First-principles data

compound; space group; method; remark; result; expt.
MgTa4Ir5; P4/mmm; r2SCAN; -; "mean Mg Bader volume 5.0 Å3; mean Ta Bader volume 12.6 Å3; mean Ir Bader volume 20.4 Å3"; -
chalcopyrite copper thiogallate; -; r2SCAN; without LO-TO splitting; highest-frequency Γ mode without LO–TO splitting 361 1/cm; highest zone-centre phonon 372 cm⁻¹ (chalcopyrite, Raman spectroscopy)
Th(110) (Fm-3m) on top of ZnTe(110) (F-43m); -; r²SCAN+rVV10; this method failed a lab check: work of separation; interfacial work of separation 1.74 J/m²; -
trigonal Ti3ZrC2S2; P3m1; r2SCAN; -; "mean Zr Bader volume 12.3 Å3; mean Ti Bader volume 8.8 Å3; mean C Bader volume 13.9 Å3; mean S Bader volume 19.7 Å3"; -